Task: estimate the r²SCAN+rVV10 result for the rhombohedral CeRbTe2 (10-14) surface (space group R-3m, No. 166) (top layer Te, then RbCe, from the bulk band edges).
Answer: surface ionization energy 3.96 eV

Task: estimate the r2SCAN meta-GGA result for the (100) surface of CuAsS (space group Pbcn).
Answer: surface ionization energy 4.57 eV

Task: estimate the r2SCAN meta-GGA result for the hexagonal InBa3Cl3F6 (10-10) surface (space group P63/m, No. 176) (top layer Cl, then Ba and 2 F, from the bulk band edges).
Answer: surface ionization energy 6.90 eV

Q: What does HSE06 hybrid DFT give for the (100) surface of KNa2P (space group Pmmn) (4.9 Å film)?
A: The surface ionization energy is 2.74 eV.

Task: estimate the HSE06 hybrid DFT result for the alpha-ruthenium tetraphosphide (010) surface (space group P21/c, No. 14) (9.3 Å film).
Answer: surface ionization energy 5.62 eV

Task: estimate the r²SCAN+rVV10 result for the (201) surface of SrCa3Te4 (space group Cmmm) (ending in SrCa3Te4 over SrCa3Te4, from the bulk band edges).
Answer: surface ionization energy 4.70 eV

Q: What does HSE06 hybrid DFT give for the vacancy-ordered double perovskite cesium hexaiodostannate (110) surface (top layer half a layer of I, then Cs2SnI2, from the bulk band edges)?
A: The surface ionization energy is 6.57 eV.
When Cs2SnI6 (Fm-3m) is measured, the surface ionisation energy is 5.94 eV (powder, 300 K, UPS).

Q: What does r²SCAN+rVV10 give for the (0001) surface of SiH (space group P-3m1)?
A: The surface ionization energy is 5.31 eV.

Task: estimate the r²SCAN+U result for the (0001) surface of MnPdTeO6 (space group P-31c) (ending in half a plane of Mn over 3 O, from the bulk band edges).
Answer: surface ionization energy 6.51 eV

Q: What does HISS give for the tetragonal MoRh2O6 (001) surface (space group P42/mnm, No. 136) (4.5 Å film)?
A: The surface ionization energy is 6.16 eV.

Q: What does rev-vdW-DF2 give for an atomically thin sheet of triclinic PtTeCl2 (space group P-1, No. 2) (1 layer)?
A: The surface ionization energy is 6.96 eV.

Q: What does r2SCAN meta-GGA give for the tetragonal Sn2TiO4 (100) surface (space group P42/mbc, No. 135) (top layer Sn (out of SnO2), then 2 O (out of SnO2) and Sn, from the bulk band edges)?
A: The surface ionization energy is 4.48 eV.

Task: estimate the HSE06 hybrid DFT result for the (010) surface plane of monoclinic TaON (tantalum oxynitride) (space group C2/m, No. 12) (top layer TaON, then TaON, from the bulk band edges).
Answer: surface ionization energy 7.21 eV

Task: estimate the HSE06 hybrid DFT result for the monoclinic USb2O6 (101) surface (space group C2/m, No. 12) (top layer O (out of SbO2), then O, SbO (out of SbO2) and U, from the bulk band edges).
Answer: surface ionization energy 6.50 eV

Q: What does HSE06 hybrid DFT give for the (10-2) surface of Na2CuF4 (space group P21/c) (ending in Na over F, from the bulk band edges)?
A: The surface ionization energy is 7.09 eV.

Q: What does HSE06 hybrid DFT give for the (110) surface plane of cubic NaSbF6 (sodium hexafluoroantimonate(V)) (space group Fm-3m, No. 225) (top layer 2 F, then NaSbF2, from the bulk band edges)?
A: The surface ionization energy is 11.73 eV.

Q: What does HSE06 hybrid DFT give for the rhombohedral BaZnC2O6 (01-12) surface (space group R-3, No. 148) (top layer O, then C, O, O and BaZn, from the bulk band edges)?
A: The surface ionization energy is 8.35 eV.

Task: estimate the r2SCAN meta-GGA result for the orthorhombic BaMn3P3O12 (010) surface (space group Imma, No. 74) (top layer half a layer of O, then half a layer of BaPO2, half a layer of O and MnO2, from the bulk band edges).
Answer: surface ionization energy 5.47 eV

Q: What does HSE06 hybrid DFT give for the calcite-type ferric borate (01-12) surface (space group R-3c, No. 167) (top layer half a layer of BO, then O, from the bulk band edges)?
A: The surface ionization energy is 9.06 eV.

Task: estimate the DFT (PBEsol) result for the tetragonal Sn4CdTe5 (100) surface (space group I4/mmm, No. 139) (8.8 Å film).
Answer: surface ionization energy 4.45 eV

Q: What does r²SCAN+rVV10 give for the (001) surface of orthorhombic CaZrO3 (space group Pnma) (5.6 Å film)?
A: The surface ionization energy is 5.89 eV.

Q: What does HSE06 hybrid DFT give for the (10-17) surface of SiAsSe3 (space group R-3) (ending in Se over Se (out of SiSe), Si (out of SiSe), Se, As and Se, from the bulk band edges)?
A: The surface ionization energy is 5.64 eV.

Task: estimate the r2SCAN meta-GGA result for the rock-salt barium monoxide (100) surface.
Answer: surface ionization energy 3.21 eV
Experimentally, BaO (Fm-3m) has a surface ionisation energy of 5 eV (photoemission threshold).

Q: What does r²SCAN+rVV10 give for the trigonal HgAs2 (0001) surface (space group P-3m1, No. 164) (top layer Hg, then As, from the bulk band edges)?
A: The surface ionization energy is 4.71 eV.

Q: What does DFT (PBEsol) give for the monoclinic Al2Si2O7 (010) surface (space group P21/c, No. 14) (9.3 Å film)?
A: The surface ionization energy is 7.81 eV.

Q: What does r2SCAN meta-GGA give for the cubic ZrSrNaSbO6 (110) surface (space group F-43m, No. 216)?
A: The surface ionization energy is 6.64 eV.

Q: What does HSE06 hybrid DFT give for the (213) surface of scheelite-type AgTcO4 (space group I41/a) (ending in O over O, AgO2 and Tc, from the bulk band edges)?
A: The surface ionization energy is 8.12 eV.

Q: What does HSE06 hybrid DFT give for the triclinic NiCaP2O7 (001) surface (space group P-1, No. 2) (top layer 2 O, then O, from the bulk band edges)?
A: The surface ionization energy is 8.58 eV.

Q: What does r2SCAN meta-GGA give for the monoclinic Zn2MoO7Te (001) surface (space group P21, No. 4) (top layer Te, then O, from the bulk band edges)?
A: The surface ionization energy is 7.02 eV.

Q: What does HSE06 hybrid DFT give for the monoclinic Fe7Ca2O11 (110) surface (space group C2/m, No. 12) (top layer O (out of FeO2), then Fe, from the bulk band edges)?
A: The surface ionization energy is 4.40 eV.

Task: estimate the r²SCAN+rVV10 result for the monoclinic C6H16Ag2Cl4N2 (10-2) surface (space group P21/c, No. 14) (top layer 2 H (out of 3 H), then C, H (out of 3 H) and Cl, from the bulk band edges).
Answer: surface ionization energy 6.15 eV

Q: What does HSE06 hybrid DFT give for the monoclinic C10H12Br4N2Pb (110) surface (space group C2/m, No. 12) (top layer PbBr2, then 2 H, from the bulk band edges)?
A: The surface ionization energy is 6.17 eV.